First-principles data

As2 C3 Zr5 (R-3m) by r2SCAN → intrinsic resistivity at 300 K 35.0 micro-ohm cm
Hf1 Mg1 Zn1 (P4/nmm) by r2SCAN → intrinsic resistivity at 300 K 30.1 micro-ohm cm
antiperovskite Fe3RhN (Pm-3m) by PBEsol → intrinsic resistivity at 300 K 29.0 micro-ohm cm
Hf1 Mo2 Si2 Zr1 (Cm) by PBEsol → intrinsic resistivity at 300 K 49.9 micro-ohm cm
C2 S1 Se1 Zr4 (P-6m2) by r2SCAN → intrinsic resistivity at 300 K 17.1 micro-ohm cm
Pt3Pd3Ge2Si (P-6) by PBEsol → intrinsic resistivity at 300 K 21.5 micro-ohm cm
Ga2 Ni1 Sc1 (Cmcm) by r2SCAN → intrinsic resistivity at 300 K 20.0 micro-ohm cm
Ge1 Hf1 (Fm-3m) by PBEsol with spin–orbit coupling → intrinsic resistivity at 300 K 48.0 micro-ohm cm [experiment: Ge1 Hf1 (Pnma): resistivity = 160 μΩ cm (polycrystal, 293 K, four-probe)]
Sr2Ag3In (Cm), on the lattice of Ba2Ag3In by PBEsol → intrinsic resistivity at 300 K 41.2 micro-ohm cm
Cu2 In1 Mg3 (P4/mmm), in the Mg3Pd2In lattice by PBEsol → intrinsic resistivity at 300 K 6.2 micro-ohm cm
AuBe5-type ZrCu5 by r2SCAN → intrinsic resistivity at 300 K 33.0 micro-ohm cm
Mo4 Nb1 W1 (Cmmm) by r2SCAN → intrinsic resistivity at 300 K 5.6 micro-ohm cm